Simulation summary

Sr2Sb2O5 (C2/m)
functional: HISS
remark: doubtful
conduction-band effective mass: 1.29 m_0

RbCuPuCl5 (C2/c)
functional: r²SCAN+U
magnetisation μ0M: 0.24 T

FeInGa2 (P21/c)
functional: r²SCAN+rVV10
bulk modulus K: 109 GPa

SrPtGe (P213), (110) surface, ending in Sr over SrPtGe
functional: r²SCAN
tensile surface stress τ averaged over in-plane directions: 0.4 N/m

WSSe (R3m), (0001)-plane biaxial strain: +0.5%
functional: GFN1-xTB (tight binding)
remark: doubtful: it relaxed to a cell whose proportions differ from the given one's by over 8%
calculated band gap Eg: 1.44 eV
experimental value: WSSe (R3m): optical gap 1.84 eV (film, 1 layer, photoluminescence band centre)

tetragonal In(101)/trigonal CaCd2P2(0001) interface
functional: r²SCAN+rVV10
shortest distance across the interface: 2.86 angstrom
interfacial dipole shift: 0.0963 eV

Mg4CuGa (I422)
functional: r²SCAN+SOC
average volume per atom: 18.9 Å³ per atom

Ni(111) on In2O3(11−20) (corundum structure)
functional: r²SCAN+rVV10
interface distance d_int: 1.38 angstrom

Zr2Al3 (Fdd2)
functional: r²SCAN
superconducting Tc (mu* = 0.10): 0.17 K
superconducting Tc (mu* = 0.16): 0.00 K

CaLa2Pd (Cmcm)
functional: r²SCAN
size of the La NMR quadrupolar coupling CQ: 34.8 MHz
highest zero-field quadrupole resonance frequency of the La nuclei: 6.82 MHz
principal component of the electric field gradient at the palladium site: 8.13 ×10²¹ V/m²
palladium electric field gradient (EFG) asymmetry parameter: 0.92
size of the Pd NMR quadrupolar coupling CQ: 130 MHz
highest zero-field quadrupole resonance frequency of the Pd nuclei: 34.8 MHz

ZrTa2Rh9 (P-3m1), ε = +2% along [11-20], all other strain components zero
functional: HSE03
calculated band gap Eg: 0.00 eV

Y2Al3 (Cmce)
functional: r²SCAN
density of electronic states at εF: 0.70 per eV per atom